Calculated properties

Sc4CoRu2Sn [R-3m]; r2SCAN; volume: 17.6 Å3/atom
Li3Au13 [Im-3m]; r2SCAN; volume: 16.7 Å3/atom
Sr2AgGa [P21/m]; r2SCAN; volume: 31.5 Å3/atom
zinc aluminum selenide [I-42m], -1% biaxial strain parallel to (110); PBEsol+U; volume: 23.0 Å3/atom [experiment: unstrained ZnAl2Se4 (I-4): volume = 23.58 Å³/atom (diffraction)]
HfZrN2O [I4mm], +1% uniaxial deformation along [110]; BEEF-vdW; volume: 17.9 Å3/atom
dizirconium carbide [P-3m1]; BEEF-vdW; volume: 17.4 Å3/atom
ScPd2Ga2Sn [P-3m1]; r2SCAN; volume: 17.5 Å3/atom
InAl2AsSb2 [Cm]; SevenNet-0 (machine-learned potential); volume: 29.8 Å3/atom
Hf9Mo4B [P63/mmc]; r²SCAN+rVV10; volume: 18.9 Å3/atom [experiment: volume = 19.27 Å³/atom (diffraction)]
Sn7RuW8O32 [C2]; r2SCAN; volume: 13.7 Å3/atom
LaPaB8 [P42/mnm]; r2SCAN; volume: 10.6 Å3/atom
In2Ga4AlP7 [Imm2], -1% uniaxial deformation along [100]; GFN1-xTB (tight binding); volume: 23.0 Å3/atom
Hf4CdC2As [P-6m2]; LDA; volume: 15.9 Å3/atom
CrCo5As [P4/mmm]; r2SCAN; volume: 12.0 Å3/atom
InAl3P2As2 [R3m]; r2SCAN; volume: 22.9 Å3/atom
C2H13B11KNO [C2/m]; r²SCAN+rVV10; volume: 9.5 Å3/atom [experiment: volume = 9.93 Å³/atom (173 K, diffraction)]